According to r2SCAN+U, TiNbO4 (Cm, #8) has a G of 95.9 GPa, a Young's modulus (Y) of 251 GPa, a Poisson ratio of 0.31, a ρ of 5.05 g/cc, a K of 216 GPa and an elastic anisotropy index Aᵁ of 0.91. At the r2SCAN meta-GGA level, CuScGeSe3 (Cmcm, #63) shows a r²SCAN bandgap excluding SOC of 0.21 eV. At the r2SCAN+rVV10 level, Li3TeI (P2_1/m, #11) shows an energy spacing of the two uppermost valence bands of 0.00 eV. According to r2SCAN meta-GGA, LiTaTe3O12 (P1, #1) has a mean Bader charge on lithium atoms of 0.90 e, a mean Bader charge on tantalum atoms of 3.11 e, a mean Bader charge on tellurium atoms of 3.56 e and a mean Bader charge on oxygen atoms of -1.22 e. At the RPA@r2SCAN level, VZnCd2 (P4/mmm, #123) (remark: doubtful: it includes the strain energy of another functional's geometry) shows a formation energy from the elements of 0.13 eV atom⁻¹. At the r2SCAN+rVV10 level, a (10-11)-oriented Ca5Sb3 surface (P6_3/mcm, #193) (outermost layer half a plane of Ca, subsurface Sb) shows an E_surf of 0.81 J/m2. At the r2SCAN+rVV10 shifted to the HSE06 gap level, AgCu3In4Te8 (P1, #1) shows a calculated E_onset − Eg of 0.03 eV, a lowest photon energy with direct absorption coefficient α_dir ≥ 10 μm⁻¹ of 1.98 eV, a 589 nm absorption coefficient due to k-conserving transitions of 15 per μm and an ideal solar cell efficiency for a 0.5 μm thick absorber with direct absorption only of 30.0 %. According to GAM, InGaS3 (P6_1, #169) (at 1.5 gigapascals) has a calculated direct band gap of 2.586 eV. In experiments on InGaS3 (P61) at ambient pressure, the band gap is 2.73 eV (imaging spectroscopic ellipsometry). According to Meep, on r2SCAN, Th2Au3Al4Si2 (Cmmm, #65) has a contrast of the reticle's dense line/space pattern of 93.0 % and a mask ΔBF between two pitches of 10.1 nm. At the r2SCAN meta-GGA level, Pd4Si (Cmmm, #65) shows a ρ of 9.95 g/cc, a signed distance to the hull of all other phases (positive above) of 20 meV atom⁻¹, a cohesive energy Ec of 4.69 eV atom⁻¹ and a DOS(EF) of 0.37 per eV per atom. Experiment gives Pd4Si (triclinic, P-1) a density of 10.67 g/cm³ (calculated from X-ray cell). At the r2SCAN+rVV10 level, C14H13CuN3OS (P-1, #2) shows a CBM effective mass of 17.00 m_0. At the r2SCAN meta-GGA level, La4SbP2S (P2/m, #10) shows a ρ of 5.489 g/cc, an average nearest-neighbor distance ⟨dNN⟩ of 3.034 Å, a lattice parameter along the a axis of 7.516 Å, a b-axis length of 4.347 Å, a cell length c of 7.572 Å and an interaxial angle β in the conventional cell of 109.4 deg.